Computed values

ordered ZnS$_{0.5}$Se$_{0.5}$ in P3m1, +1.6% isotropic strain within the (0001) plane | PBEsol (remark: without LO-TO splitting) | highest phonon wavenumber at q = 0 (without LO–TO splitting) 299 1/cm
Cu2 Ta1 Ti1 in P-6m2 | PBEsol (remark: without LO-TO splitting) | highest phonon wavenumber at q = 0 (without LO–TO splitting) 245 1/cm
cubic diamond (carbon), +0.8% strain applied along the [001] axis | RPBE (remark: without LO-TO splitting) | highest phonon wavenumber at q = 0 (without LO–TO splitting) 1273 1/cm; vs expt.: unstrained C (diamond, Fd-3m): highest zone-centre phonon = 1332 cm⁻¹ (single crystal, Raman)
OsO2 in P42/mnm, +1% biaxial strain in the (001) plane | PET-OMAD-S (machine-learned potential) (remark: without LO-TO splitting) | highest phonon wavenumber at q = 0 (without LO–TO splitting) 700 1/cm; vs expt.: unstrained OsO2 (P42/mnm): highest zone-centre phonon = 725 cm⁻¹ (single crystal, 295 K, Raman)
AlB2-type scandium diboride, +1.6% biaxial strain in (10-10), no Poisson relaxation | PBEsol (remark: without LO-TO splitting) | highest phonon wavenumber at q = 0 (without LO–TO splitting) 760 1/cm
Bi1 La1 O6 Ra2 in R-3 | r2SCAN (remark: without LO-TO splitting) | highest phonon wavenumber at q = 0 (without LO–TO splitting) 648 1/cm
ZrAl3 in Pm-3m, on the lattice of ZrIr3 | LDA (remark: without LO-TO splitting) | highest phonon wavenumber at q = 0 (without LO–TO splitting) 390 1/cm
α-titanium | PBEsol (remark: without LO-TO splitting) | highest phonon wavenumber at q = 0 (without LO–TO splitting) 189 1/cm
hcp magnesium metal, external pressure of 2 GPa | PBEsol (remark: without LO-TO splitting) | highest phonon wavenumber at q = 0 (without LO–TO splitting) 274 1/cm; vs expt.: Mg (hcp, P63/mmc) at ambient pressure: highest zone-centre phonon = 7.23 THz (290 K, Γ3+ mode, from force-constant fit to measured phonon data)
Ca1 F1 N1 Sr1 in R3m | r2SCAN (remark: without LO-TO splitting) | highest phonon wavenumber at q = 0 (without LO–TO splitting) 459 1/cm
Au2 Na1 Sb1 in Fm-3m | SevenNet-l3i5 (machine-learned potential) (remark: without LO-TO splitting) | highest phonon wavenumber at q = 0 (without LO–TO splitting) 172 1/cm
Ag3 Cl6 Y1 in R-3 | r2SCAN (remark: without LO-TO splitting) | highest phonon wavenumber at q = 0 (without LO–TO splitting) 264 1/cm